Calculations on Sc<sub>5</sub>Pt<sub>2</sub>Au (Pbam) with r2SCAN yield an optical dielectric constant (real part, 633 nm) of -2.9 and an ε″(633 nm) of 13.

Calculations on SrZr2Pt2 (I4/mmm) with r2SCAN yield an interband imaginary permittivity ε″ at 3 eV of 8.2 and an interband imaginary permittivity ε″ at 5 eV of 11.

In experiments on PbMoO4 (I41/a), the static permittivity is 40.6 (along c, 297.5 K, dielectric measurement at 1.59 kHz). Calculations on wulfenite (lead molybdate) (I4<sub>1</sub>/a) with LDA yield a static dielectric constant κ of 22.4.

With r2SCAN, we obtain for B20 ruthenium monosilicide (temperature: 300, carriers: electrons, doping: 19) a ratio of the maximum n-type power factor along the best axis to the worst-axis power factor at the same carrier concentration (AMSET, 300 K) of 1.0, a maximum figure of merit zT under electron doping at 300 K using an assumed lattice thermal conductivity of 3.00, a CBM deformation potential E<sub>def</sub> of 1.0 eV, a high-frequency dielectric constant used as input to AMSET of 34.2 and a static dielectric constant ε<sub>s</sub> (AMSET input) of 49.3.